First-principles data

Task: estimate the DFT (r2SCAN) result for Zr2Ta2Os7Ga3 [R-3m].
Answer: volume 15.5 Å³/atom

Q: What does DFT-PBE give for K₅AuAs₂ [P6₃/mmc, hexagonal]?
A: The volume is 35.5 Å³/atom.
Experiment gives it a volume of 34.15 Å³/atom (diffraction).

Task: estimate the MS2 result for B2 ruthenium aluminide [Pm3̄m, cubic] (pressure: 6 GPa).
Answer: volume 12.9 Å³/atom
When RuAl (Pm-3m) at ambient pressure is measured, the volume is 13.39 Å³/atom (diffraction).

Task: estimate the DFT (r2SCAN) result for Mg₃Rh₄As [Im3̄m, cubic].
Answer: volume 14.2 Å³/atom

Task: estimate the r2SCAN+rVV10 result for UNiSbN [P4/nmm, tetragonal].
Answer: volume 16.9 Å³/atom

Q: What does DFT (r2SCAN) give for NaHoIn₆ [P4/mmm, tetragonal]?
A: The volume is 24.5 Å³/atom.

Task: estimate the DFT (r2SCAN) result for MgAl₂Cl₆ [R3̄, rhombohedral].
Answer: volume 26.8 Å³/atom

Task: estimate the DFT-PBE result for GdPt₂Zn [Fm3̄m, cubic].
Answer: volume 18.6 Å³/atom

Q: What does PET-MAD-S 1.6 (machine-learned potential) give for hcp magnesium?
A: The volume is 22.8 Å³/atom.
In the lab, it shows a volume of 23.79 Å³/atom (diffraction).

Task: estimate the DFT (r2SCAN) result for rubidium hexafluorobromate (RbBrF₆) [R3̄, rhombohedral].
Answer: volume 15.9 Å³/atom

Q: What does r2SCAN+D4 give for UOI₄ [I4/m, tetragonal]?
A: The volume is 37.8 Å³/atom.

Task: estimate the r2SCAN+U+rVV10 result for MnWI₅ [C222₁, orthorhombic].
Answer: volume 37.4 Å³/atom

Task: estimate the DFT (r2SCAN) result for TaV₃C₄ [Pm3̄m, cubic].
Answer: volume 9.6 Å³/atom

Task: estimate the hybrid DFT (HSE06) result for RhPS [Pca2₁, orthorhombic].
Answer: volume 14.9 Å³/atom

Task: estimate the DFT (r2SCAN) result for LaRuIrO6 [P312].
Answer: volume 13.6 Å³/atom

Task: estimate the DFT-PBEsol result for MoAu₃ [Fm3̄m, cubic] (remark: not the ground state; doubtful).
Answer: volume 16.6 Å³/atom

Task: estimate the DFT (r2SCAN) result for Mg₂NBr [R3̄m, rhombohedral].
Answer: volume 15.2 Å³/atom

Q: What does DFT (r2SCAN) give for CrMnOsAl [F4̄3m, cubic]?
A: The volume is 13.6 Å³/atom.

Q: What does DFT (r2SCAN) give for LuCoRuSn [F4̄3m, cubic] (non-spin-polarized)?
A: The volume is 16.3 Å³/atom.

Task: estimate the DFT (r2SCAN) result for HoS [Fm-3m].
Answer: volume 20.4 Å³/atom
As measured, HoS (Fm-3m) has a volume of 20.10 Å³/atom (diffraction).

Task: estimate the DFT (r2SCAN) result for rock-salt calcium telluride [Fm3̄m, cubic].
Answer: volume 32.6 Å³/atom
As measured, it has a volume of 31.93 Å³/atom (diffraction).

Task: estimate the DFT (LDA) result for B1 lanthanum phosphide.
Answer: volume 26.2 Å³/atom
When it is measured, the volume is 27.18 Å³/atom (diffraction).

Q: What does DFT (r2SCAN) give for zinc-blende beryllium selenide (uniaxially strained by -1.5% along [111])?
A: The volume is 17.1 Å³/atom.

Task: estimate the r2SCAN+rVV10 result for CuPtAsS₂ [Cmc2₁, orthorhombic].
Answer: volume 17.3 Å³/atom
In experiments on it, the volume is 17.45 Å³/atom (diffraction).

Task: estimate the DFT-PBE result for Ba₃In₂O₆ [I4/mmm, tetragonal].
Answer: volume 17.9 Å³/atom
In the lab, it shows a volume of 17.29 Å³/atom (diffraction).

Task: estimate the r2SCAN+rVV10 result for LiNbN₂ [I4₁md, tetragonal].
Answer: volume 10.5 Å³/atom

Q: What does r2SCAN+rVV10 give for ZrIBr [C2/m, monoclinic]?
A: The volume is 28.9 Å³/atom.

Task: estimate the DFT (r2SCAN) result for EuMnBi2 [I4/mmm].
Answer: volume 29.1 Å³/atom

Task: estimate the DFT-PBEsol result for B2 LuAu [Pm-3m].
Answer: volume 21.0 Å³/atom
Experimentally, it has a volume of 21.35 Å³/atom (diffraction).

Task: estimate the DFT-PBEsol result for C15 CaPt₂ [Fd3̄m, cubic].
Answer: volume 18.3 Å³/atom

Q: What does DFT (r2SCAN) give for Er₇Ir₂Po₂ [Imm2, orthorhombic]?
A: The volume is 26.8 Å³/atom.

Task: estimate the PBE+D3(BJ) result for cristobalite-type boron arsenate.
Answer: volume 11.6 Å³/atom
As measured, it has a volume of 11.26 Å³/atom (diffraction).